{"formula": "FeSbSe", "sg": "P21/c", "xc": "r2SCAN+rVV10", "average volume per atom [Å3/atom]": 17.8}
{"formula": "β-sodium azide", "case": "-0.8% biaxial strain in the (0001) plane", "xc": "r2SCAN+rVV10", "average volume per atom [Å3/atom]": 13.7}
{"formula": "Li2WO4·H2O", "sg": "Pna21", "xc": "r2SCAN+rVV10", "average volume per atom [Å3/atom]": 12.4}
{"formula": "NaNGeO", "sg": "R3m", "xc": "PBE", "average volume per atom [Å3/atom]": 18.8}
{"formula": "layered perovskite Rb2MgF4", "xc": "PBE0", "average volume per atom [Å3/atom]": 16.5}
{"formula": "NaFeIr2O8", "sg": "P2", "xc": "r2SCAN+U", "average volume per atom [Å3/atom]": 11.1}
{"formula": "BaCu2SeS", "sg": "Pnma", "xc": "r2SCAN+rVV10", "average volume per atom [Å3/atom]": 20.1}
{"formula": "CeAgSi2", "sg": "Cmcm", "xc": "PBE", "average volume per atom [Å3/atom]": 19.4}
{"formula": "Al3AsSb2", "sg": "P3m1", "case": "+1.5% uniaxial strain along [0001]", "xc": "PET-OMAD-S (machine-learned potential)", "average volume per atom [Å3/atom]": 27.2}
{"formula": "NbW", "sg": "Pm-3m", "case": "1 + 1 superlattice", "xc": "PBE", "average volume per atom [Å3/atom]": 17.1}
{"formula": "V3GaN", "sg": "I4mm", "xc": "r2SCAN", "average volume per atom [Å3/atom]": 12.2}
{"formula": "α-stannous oxide", "sg": "P4/nmm", "xc": "HSE06+D3", "average volume per atom [Å3/atom]": 16.4, "experiment": "volume = 17.46 Å³/atom (diffraction)"}
{"formula": "WMoN2", "sg": "Pmm2", "xc": "PET-OMat-S (machine-learned potential)", "average volume per atom [Å3/atom]": 10.3}
{"formula": "Li4BeO3", "sg": "Cccm", "xc": "r2SCAN", "average volume per atom [Å3/atom]": 8.0}
{"formula": "strontium diiodide", "sg": "Fm-3m", "xc": "PET-OMAD-S (machine-learned potential)", "average volume per atom [Å3/atom]": 41.1, "experiment": "SrI2 (Pbca): volume = 41.18 Å³/atom (diffraction)"}
{"formula": "Cs3InBr6", "sg": "P21/c", "xc": "r2SCAN+rVV10", "average volume per atom [Å3/atom]": 40.7}